Within r2SCAN meta-GGA, LaGe5 (Immm, #71) is found to have a cell volume per atom of 21.2 A^3/atom. Within r2SCAN meta-GGA, TaOsC (P3, #143) is found to have a cell volume per atom of 12.1 A^3/atom. Within r2SCAN meta-GGA, NiPtSi2 (P4mm) is found to have a cell volume per atom of 13.1 A^3/atom. Within r2SCAN meta-GGA, Ac6ReO12 (R-3, #148) is found to have a cell volume per atom of 17.6 A^3/atom. Cd2Pb4Se3S3 (P1) was studied in r2SCAN meta-GGA, where its cell volume per atom equals 26.3 A^3/atom. AgAuO2 (I4_122, #98) was studied in r2SCAN meta-GGA, where its cell volume per atom equals 14.9 A^3/atom. Within r2SCAN meta-GGA, La2YO4 (Fd-3m) is found to have a cell volume per atom of 18.0 A^3/atom. Within PET-OMat-S (machine-learned potential), Ti6HfAl (P-6m2, #187) ((0001) biaxial strain, ε = +0.5%) is found to have a cell volume per atom of 17.9 A^3/atom. K4AuO (Cmcm, #63) was studied in optB86b-vdW, where its cell volume per atom equals 35.0 A^3/atom. MgTi4Ir5 (P4/mmm, #123) was studied in r2SCAN meta-GGA, where its cell volume per atom equals 14.9 A^3/atom. Ac4N2SeO2 (C2/m) was studied in TM, where its cell volume per atom equals 24.2 A^3/atom. Mg3Au2Zn (Cmmm, #65) was studied in r2SCAN meta-GGA, where its cell volume per atom equals 17.4 A^3/atom. Within r2SCAN meta-GGA, Y2FeAgC (P4/mmm) is found to have a cell volume per atom of 18.8 A^3/atom. NbNiRu2 (P4/mmm, #123) was studied in r2SCAN meta-GGA, where its cell volume per atom equals 13.7 A^3/atom. Within r²SCAN+rVV10, CsNaSe (P4/nmm, #129) is found to have a cell volume per atom of 32.8 A^3/atom. Experiment gives CsNaSe (P4/nmm) a volume of 33.56 Å³/atom (diffraction). Within r2SCAN meta-GGA, DyHo2YN4 (P2/m) is found to have a cell volume per atom of 14.4 A^3/atom. Ti4VN4 (I4/m, #87) was studied in GGA-PBEsol, where its cell volume per atom equals 10.0 A^3/atom. Within r2SCAN meta-GGA, KGeP (R3m, #160) is found to have a cell volume per atom of 25.2 A^3/atom. Within GGA-PBEsol, HfTi4C5 (R-3m, #166) is found to have a cell volume per atom of 10.4 A^3/atom. Within r²SCAN+U, MgW2O6 (Pmn2_1, #31) is found to have a cell volume per atom of 11.6 A^3/atom. CaAu2P (Cm) was studied in DFT-LDA, where its cell volume per atom equals 20.8 A^3/atom. Within r2SCAN meta-GGA, Y3Co2Si3 (Cmcm, #63) is found to have a cell volume per atom of 18.3 A^3/atom. Co6AlSi (P4/mmm, #123) was studied in r2SCAN meta-GGA, where its cell volume per atom equals 10.9 A^3/atom. C30H30Fe2N6O11 (C2) was studied in r²SCAN+rVV10, where its cell volume per atom equals 10.0 A^3/atom. NiRhF6 (P-3, #147) was studied in GGA-PBEsol, where its cell volume per atom equals 11.4 A^3/atom. TiGe3N5 (P6_3/mmc, #194) was studied in r2SCAN meta-GGA, where its cell volume per atom equals 11.2 A^3/atom. HoBi2O4Br (P4/mmm, #123) was studied in r2SCAN meta-GGA, where its cell volume per atom equals 17.3 A^3/atom. In experiments on it, the volume is 17.10 Å³/atom (diffraction). InGeTe (R-3m, #166) was studied in vdW-DF-cx, where its cell volume per atom equals 30.8 A^3/atom. Within r²SCAN0, L12 PdAu3 is found to have a cell volume per atom of 16.7 A^3/atom. InAl2BP4 (Amm2, #38) was studied in BEEF-vdW, where its cell volume per atom equals 19.8 A^3/atom. Nb4Cr (R-3m, #166) was studied in r²SCAN+rVV10, where its cell volume per atom equals 16.6 A^3/atom. Within r²SCAN+SOC, ZrPt2Ga (P42/mmc) is found to have a cell volume per atom of 16.6 A^3/atom.